{"compound": "ZrSiO₄", "space_group": "I4₁/amd, tetragonal", "measured": "volume = 10.91 Å³/atom (diffraction)", "method": "BEEF-vdW", "volume [Å³ per atom]": 11}
{"compound": "Mg₃PtGa₃Si₂", "space_group": "P6̄2m, hexagonal", "method": "DFT (r2SCAN)", "unscreened plasma energy of free electrons [eV]": 4.55, "least unscreened plasma energy over polarisations [eV]": 4.10, "lowest plasmon [eV]": 15.68, "sunlight absorbed by an opaque piece [%]": 42, "daylight through a 10 nm film [%]": 13, "width of hyperbolic range [eV]": 0.00}